Simulation summary

* orthorhombic ordered ZnI1.5Br0.5 (Pmm2): DFT-HSE06 calculated Eg^dir 3.32 eV, calculated electronic band gap Eg with SOC included 3.04 eV, calculated lowest direct energy gap with spin–orbit effects 3.04 eV
* CuInSeS (P-4), 2 + 2 superlattice: r2SCAN0 calculated electronic band gap 1.77 eV; vs experimental value: CuInSeS (alloy, I-42d): band gap 1.2 eV
* rhombohedral CaCN2 (calcium cyanamide) (R-3m), interstitial Cu atom (Cu_i): r2SCAN with HSE06 band edges (remark: further charges may be stable) full width at half maximum of the emission band at 300 K for hole capture at charge -1 0.73 eV
* tetragonal ordered RuNiCuAl0.5Ga0.5 (P4mm): DFT-HSE06 DOS near EF (about ±0.2 eV) 0.686 states/eV per atom
* Rb2TaF7 (Pmmn), (101) surface: DFT-r2SCAN specific surface energy 0.16 J m⁻²
* alpha-arsenic(III) telluride (C2/m), Ge at the As position (GeAs), Wyckoff position 4i (0.29, 0, 0.86): r2SCAN+rVV10 with HSE06 band edges (remark: further charges may be stable) charge-state transition level (0/-) referenced to the VBM 0.09 eV, charge-state transition level (0/-) under the CBM 0.67 eV
* monoclinic Cu3In2GaSe6 (C2): DFT-r2SCAN elastic stiffness constant C44 36.3 GPa, elastic stiffness constant C55 15.7 GPa, elastic stiffness constant C66 36.2 GPa, elastic stiffness constant C15 -0.3 GPa, elastic stiffness constant C25 0.0 GPa, elastic stiffness constant C35 0.3 GPa
* Mg5Pd6Ga (Immm): DFT-r2SCAN real part of the dielectric function at 633 nm -8.8, ε2 at 633 nm 6.5
* tetragonal ordered In0.6Ga0.4Te (I4/mmm): r2SCAN+SOC DOS near EF (about ±0.2 eV) 0.410 states/eV per atom
* tetragonal Cs2PdH4 (P42/mnm): r2SCAN+rVV10 shifted to the HSE06 gap direct absorption edge (α = 1 μm⁻¹) 4.47 eV, calculated offset of the absorption onset above the band gap 0.25 eV, direct absorption edge (α = 10 μm⁻¹) 4.77 eV, α_dir(589 nm) 0.00 per μm, photovoltaic efficiency limit of a 0.5 μm film from direct optical transitions 0.0 %
* monoclinic ZnSnSbAs (Cc), valence-band holes: r2SCAN+SOC (remark: The undoped crystal's own electrons and holes change the coefficient by 10 μV/K or more up to 10¹⁸ per cm³ at 300 K, up to 10¹⁹ at 600 K and up to 10¹⁹ at 900 K, and the second set's often at heavier doping and lower temperature too. Those values, of which some even have their sign reversed, hang on the gap, and on giving electrons and holes the same relaxation time. r2SCAN usually makes a gap too narrow. HSE06 gives these bands a gap of 0.45 eV) thermoelectric power (TEP) at 300 K with doping of 1e+18 per cubic centimetre 283 μV/K, thermoelectric power (TEP) at 300 K with doping of 1e+19 per cubic centimetre 159 μV/K, thermoelectric power (TEP) at 300 K with doping of 1e+20 per cubic centimetre 74 μV/K, thermoelectric power (TEP) at 300 K with doping of 1e+21 per cubic centimetre 29 μV/K
* tetragonal La2Pd2PNO2 (P4mm): DFT-HSE06 (remark: doubtful: this method may have relaxed the cell to another structure than the given one) DOS near EF (about ±0.2 eV) 0.201 states/eV per atom
* Ga20Ge18S62 glass: r2SCAN+rVV10 (remark: a learned potential made the glass; its conductivities tend to be high) 300 K min. thermal conductivity (Cahill-Pohl) 0.46 W/(m K), high-temperature limit of the Cahill-Pohl minimum thermal conductivity 0.48 W/(m K), longitudinal wave velocity 3.45 km s⁻¹, transverse acoustic velocity 1.96 km s⁻¹
* alpha-ZrCr2: r2SCAN+rVV10 average volume per atom 16.3 A^3/atom; vs experimental value: volume 15.65 Å³/atom (diffraction)
* monoclinic Nb2Se5 (C2/c): DFT-PBEsol lattice constant a 15.47 angstrom, b 6.481 angstrom, unit-cell edge length c 6.579 angstrom, D_calc 6.006 g/cm^3, mean NN distance 2.465 angstrom, β angle of the conventional unit cell 103.2 deg
* Gd4Co3Ga16 (P4/mmm): DFT-r2SCAN (remark: metallic, and in good metals electrons carry most of the heat) B/G 1.43, vl 4.78 km s⁻¹, shear-wave speed cs 2.88 km s⁻¹, mean sound velocity vm 3.18 km s⁻¹, Debye temperature θD 366 K, glass limit of κ_lat 0.88 W/(m K)